monoclinic HfO2 [P21/c], Al on Hf's site next to Y on Hf's site by r²SCAN (remark: the host may rearrange around Al_Hf–Y_Hf(0)) -> transition level ε(0/2-) measured from the VBM 0.63 eV
pyrochlore Ca2Ru2O7 by r²SCAN -> formation energy relative to the convex hull 9 meV per atom, E_coh 5.31 eV atom⁻¹, density ρ 4.94 g/cm³
germanium telluride [#63] by r2SCAN+D4 -> ΔE_f 0.0 eV atom⁻¹ [observed: GeTe (R3m): formation enthalpy -0.257 eV per atom (at 298 K)]
GaF3 (10-14) (R-3c)/Te (10-10) (P3121) by r2SCAN+rVV10 with HSE06 band edges -> barrier height for holes going from GaF3 to Te -6.91 eV, barrier height for electrons going from Te to GaF3 0.44 eV
InAlPSb [#115] by SG4 -> arithmetic mean of the Voigt and Reuss shear moduli 27.54 GPa, VRH-averaged elastic modulus E 71.75 GPa, elastic stiffness c11 102.2 GPa, elastic stiffness c12 34.05 GPa, elastic stiffness c13 47.44 GPa, elastic stiffness c33 83.89 GPa
Zr3Rh4Ge2Si2 [#71] by r²SCAN -> reflectance at a wavelength of 450 nm 50 %, reflectance at a wavelength of 550 nm 53 %, reflectance at a wavelength of 633 nm 52 %, reflectance at a wavelength of 650 nm 52 %
(103)-oriented SrMg2InGe surface [#107], Mg-terminated, with Ge beneath by r²SCAN -> E_vac − E_F 3.6 eV
Li2Mn3TeO8 [#15] by r2SCAN+U -> antiferromagnetic transition temperature 90 K, mean-field ordering temperature 171 K, Weiss temperature θ_W -20 K, width of the magnon spectrum 40 meV, largest spin-wave velocity 4.1 km/s, lowest magnon velocity 1.7 km/s
C2H3N3S [#14] by r2SCAN+rVV10 -> mean on-site force constant Φ_ii of C 730 N/m, mean on-site force constant Φ_ii of H 238 N/m, mean on-site force constant Φ_ii of N 656 N/m, mean on-site force constant Φ_ii of S 302 N/m
sodium tetraiodoindate [#82] by PBEsol (remark: doubtful: it relaxed to a cell whose proportions differ from the given one's by over 8%) -> wavenumber of the lowest-lying optical phonon at the Brillouin zone centre (negative if imaginary) 20.45 cm^-1, orientationally averaged electronic relative permittivity ε_r,∞ 3.554, n_∞ (orientational average) 1.885
SrZn2MnF8 [I-4] by r2SCAN+SOC -> spin part of the magnetisation 0.38 T
Y2CuGe4 [#38] by r2SCAN+rVV10 -> energy width of the hyperbolic regime 0.00 eV, chroma C* 4, CIELAB lightness 79, red–green coordinate a* -1, b* value 4, minimum plasma energy over polarizations 2.40 eV
82.1SiO2·12.6GeO2·5.3Al2O3 glass by r²SCAN (remark: a learned potential made the glass) -> ε(0) 4.351
BaHgBr6 [#10] by r2SCAN+rVV10 shifted to the HSE06 gap -> computed absorption edge offset above E_g 0.27 eV, direct absorption onset at α = 10 μm⁻¹ 2.74 eV, optical absorption coefficient for vertical transitions at a wavelength of 589 nm 0.00 per μm, η_max of an ideal 0.5 μm thick solar cell (direct transitions only) 7.2 %
SrCuCrTe3 [#11] by r2SCAN+rVV10 shifted to the HSE06 gap -> computed absorption edge offset above E_g 0.19 eV, direct absorption onset at α = 10 μm⁻¹ 1.51 eV, optical absorption coefficient for vertical transitions at a wavelength of 589 nm 26 per μm, η_max of an ideal 0.5 μm thick solar cell (direct transitions only) 13.9 %
La2RhPt3Zn4 [#115] by r²SCAN -> ε″ (interband, 0.5 eV) 51, ε″ (interband, 0.75 eV) 42, ε″ (interband, 1 eV) 43, ε″ (interband, 1.25 eV) 28, ε″ (interband, 1.5 eV) 23, ε″ (interband, 2 eV) 16
TiV2MoO6 [R3], +2.4% biaxial strain in the (11-20) plane, other dimensions held by PBEsol (remark: doubtful) -> net magnetic moment μ 0.2 Bohr magnetons per atom
Ge2Ta2O8(SO4) [Cc] by r²SCAN -> electric field gradient (EFG) V_zz at sulfur nuclei -2.04 ×10²¹ V/m², η of the EFG at S 0.57, magnitude of the S quadrupole coupling constant 3.43 MHz, maximum sulfur nuclear quadrupole resonance (NQR) frequency 1.81 MHz
Cr(SO4)F [#2], at 600 K by r2SCAN+U -> median MFP of heat-carrying phonons 5.8 nm, median v_g of heat-carrying phonons 3.4 km/s, median relaxation time τ of the heat carriers 1.8 ps
Pb4Se2STe [#6] by r²SCAN (remark: doubtful: it relaxed to a cell whose proportions differ from the given one's by over 8%) -> V/N 36 Å³/atom
(11-20)-oriented Ca2YSbO6 surface [#148], O-terminated, with O and O beneath, from the bulk band edges by HSE06 -> CBM depth below vacuum 1.3 eV
TiTa2Nb6 [C2/m] by r²SCAN -> shear modulus μ 39.1 GPa, Young's modulus of elasticity 109 GPa, ν 0.39, density ρ 9.96 g/cm³, bulk modulus B 173 GPa, elastic anisotropy (universal index) 0.43
MgPd6Pt [#225] by r²SCAN -> PDOS(E_F) of palladium 4d orbitals per eV per atom of Pd 1.41, PDOS(E_F) of platinum 5d orbitals per eV per atom of Pt 1.70
YIn(PO4)2 [#119] by r²SCAN -> m*_DOS (electrons) 0.54 m_0, N_c at room temperature 1e+19 cm⁻³, energy of the next conduction band above the lowest one 3.24 eV, hole effective mass 3.1 m_0, m_h* (DOS) 4.4 m_0, valence band effective density of states N_v at room temperature 2.3e+20 cm⁻³
Ti2Se3 [#167] by r²SCAN -> shear modulus μ 46.2 GPa, Young's modulus of elasticity 117 GPa, ν 0.27, density ρ 5.27 g/cm³, bulk modulus B 83.5 GPa, elastic anisotropy (universal index) 0.38
In6Ga2N [#225] by MACE-MPA-0 (machine-learned potential) -> wavenumber of the lowest-lying optical phonon at the Brillouin zone centre (negative if imaginary) -29.72 cm^-1
La2SiO4(CN2) [P-1], holes by HSE06+SOC -> peak relaxation-time-normalized power factor at room temperature 12 ×10¹⁰ W/(m K² s), peak relaxation-time-normalized power factor at 600 K 22 ×10¹⁰ W/(m K² s), peak relaxation-time-normalized power factor at 900 K 32 ×10¹⁰ W/(m K² s)
Pb3Si2 [#166] by r²SCAN -> wavenumber of the lowest-lying optical phonon at the Brillouin zone centre (negative if imaginary) 17.72 cm^-1
Ti2Si [#140], V_Si^{×} center, Si-rich by r²SCAN -> defect formation energy (no ionic relaxation) 3.57 eV, net magnetic moment change Δμ 0.0 μB
Mg6SeS5 [#12] by the RPA on formation and cohesion (on r2SCAN's orbitals) -> RPA cohesive energy 3.73 eV atom⁻¹, RPA energy of formation ΔE_f -1.71 eV atom⁻¹
Fe2PtCo2Ni2 [#12] by PBEsol -> density ρ 11.25 g/cm³, average distance from each atom to its closest neighbor 2.429 angstrom, a-axis length 7.899 angstrom, lattice constant b 3.584 angstrom, length of lattice vector c 5.726 angstrom, β (conventional cell) 99.38 degrees
Ba4CuRe2O12 [#12] by r2SCAN+U -> magnetization 0.044 T